{"formula": "monoclinic Sc4CCl5", "sg": "No. 12", "xc": "DFT-r2SCAN", "computed Eg [eV]": 0.00}
{"formula": "orthorhombic BiN2F5", "sg": "No. 71", "xc": "rVV10", "computed Eg [eV]": 2.08}
{"formula": "rhombohedral KPt2S3", "sg": "No. 166", "case": "free holes", "xc": "HSE06 + SOC", "peak relaxation-time-normalized power factor at 300 K [×10¹⁰ W/(m K² s)]": 16, "peak relaxation-time-normalized power factor at 600 K [×10¹⁰ W/(m K² s)]": 20, "peak relaxation-time-normalized power factor at 900 K [×10¹⁰ W/(m K² s)]": 22}
{"formula": "Tl2O2BrCl", "sg": "Pmm2", "xc": "r2SCAN+rVV10", "ΔHf [eV atom⁻¹]": -0.81}
{"formula": "tetragonal Ir3InAl2", "sg": "No. 123", "xc": "r2SCAN+rVV10", "remark": "doubtful: it includes the strain energy of another functional's geometry", "ΔHf [eV atom⁻¹]": -0.76}
{"formula": "triclinic C5H7N11O6", "sg": "No. 2", "xc": "r2SCAN+rVV10 shifted to the HSE06 gap", "long-wavelength index of refraction": 1.79, "electronic dielectric constant": 3.20, "index of refraction n for 589 nm light": 1.84, "Δn (long-wavelength limit)": 0.303, "Δn at 589 nm": 0.326, "Abbe number (νd)": 19}
{"formula": "orthorhombic La3LuSe6", "sg": "No. 58", "xc": "r2SCAN+rVV10", "average volume per atom [Å^3/atom]": 27.0, "experiment": "volume = 26.68 Å³/atom (193 K, diffraction)"}
{"formula": "cubic ZnO", "sg": "No. 216", "xc": "GW (G0W0@r2SCAN)", "computed minimum direct energy gap [eV]": 2.312, "experiment": "band gap = 3.27 eV (zinc blende)"}